- Li2YScO4 in P2/c: DD-r2SCANH with spin-orbit coupling smallest vertical gap relative to the band gap Eg, both from DD-r2SCANH 0.00 eV
- BaAu in Fm-3m: DFT-r2SCAN atomic volume 37 A^3/atom; vs expt.: BaAu (Pnma): volume 32.83 Å³/atom (diffraction)
- MoRhAl2 in P4/mmm: DFT-PBEsol bulk modulus B0 193 GPa
- Cs2Ni(CN)3 in I-4: DFT-r2SCAN mass density 2.52 g cm⁻³, decomposition energy ΔEd (compound minus competing phases) 47 meV/atom, cohesive energy 5.08 eV/atom
- Sr2PI in R-3m: PET-OMat-S+D3(BJ) (machine-learned potential) atomic volume 34 A^3/atom
- AgCuAl in P3m1: DFT-r2SCAN lowest optical phonon frequency at Γ (imaginary shown as negative) 79.20 cm⁻¹
- Nb2W3Si3 in I4/m: DFT-PBE ΔEf -0.4 eV/atom
- Hf2RuC in P63/mmc: DFT-r2SCAN atomic volume 15 A^3/atom
- Zr2Rh3Sn3 in P63/mcm: DFT-PBE ΔEf -0.6 eV/atom
- HfTaCN in P4/mmm: DFT-r2SCAN mass density 14.08 g cm⁻³, cohesive energy 7.92 eV/atom, electronic density of states at the Fermi level N(EF) 0.31 per eV per atom
- B2 GaRu: optB88-vdW calculated energy band gap 0.0 eV
- SrMg2Sb2 in P-3m1: WC atomic volume 30 A^3/atom; vs expt.: volume 29.96 Å³/atom (diffraction)
- TcAl in P4/mmm: DFT-r2SCAN atomic volume 14 A^3/atom
- PbSb2O6-type CaSb2O6 in P-31m: DFT (LDA) effective mass of electrons 0.37 m0
- RbO3F in R3m: HSE06@PBE calculated energy band gap 5.0 eV
- hexagonal diamond Si in P63/mmc, +2.4% uniaxial strain along [11-20]: rSCAN atomic volume 20 A^3/atom; vs expt.: unstrained Si (Fd-3m): volume 20.02 Å³/atom (300 K, diffraction)
- Cd6Ti6TeO20 in P1: DFT-r2SCAN mass density 6.15 g cm⁻³, decomposition energy ΔEd (compound minus competing phases) 59 meV/atom, cohesive energy 5.20 eV/atom
- KSn2Sb2 in R-3m: anisotropic Eliashberg theory in PBEsol superconducting transition temperature from anisotropic Eliashberg theory 2.6 K
- 2H-NbS2: PBEsol, from the Fermi surface mean plasma frequency 3.32 eV
- TaPd2 in Immm: r2SCAN+rVV10 atomic volume 15 A^3/atom; vs expt.: volume 15.36 Å³/atom (diffraction)
- ThIn in I4/mmm: DFT-PBEsol mass density 10.55 g cm⁻³, electronic density of states at the Fermi level N(EF) 1.00 per eV per atom
- TaNbN2 in P-3m1: PET-MAD-S 1.6 (machine-learned potential) (remark: without LO-TO splitting) maximum zone-center phonon frequency (no LO-TO splitting) 668 cm⁻¹
- Li4AlCr3O8 in P2/m: r2SCAN+U mass density 4.11 g cm⁻³, decomposition energy ΔEd (compound minus competing phases) 1 meV/atom
- SrAg2Hg in Cmcm: DFT-PBE lowest optical phonon frequency at Γ (imaginary shown as negative) 39.53 cm⁻¹